First-principles data

Experiment gives KTaO3 (Pm-3m) a C44 of 109 GPa (cubic, single crystal, 298 K). At the vdW-DF2 level, KTaO3 [Pm-3m] shows a C33 of 385 GPa, a C44 of 96.0 GPa and a C66 of 96.0 GPa.
According to PBEsol, tetragonal Ru₂Sc₃Al [P4/mmm] has a C33 of 157.2 GPa, a C44 of 60.67 GPa, an unscreened plasma energy averaged over polarisation directions of 5.166 eV, an intraband plasma frequency ωp (E ∥ ab) of 5.476 eV, a Drude plasma energy ħω_p along the c axis of 4.483 eV and an orientation-averaged ρλ product of 11.25 10⁻¹⁶ Ω m².
In the lab, Na (Im-3m) shows a C44 of 4.31 GPa (single crystal, 300 K). At the RPBE level, Na [Im-3m] shows a C33 of 8.0 GPa, a C44 of 5.7 GPa and a C66 of 5.7 GPa.
At the revTPSS level, ammonium chloride phase III shows a C33 of 43.6 GPa, a C44 of 11.7 GPa and a C66 of 11.7 GPa.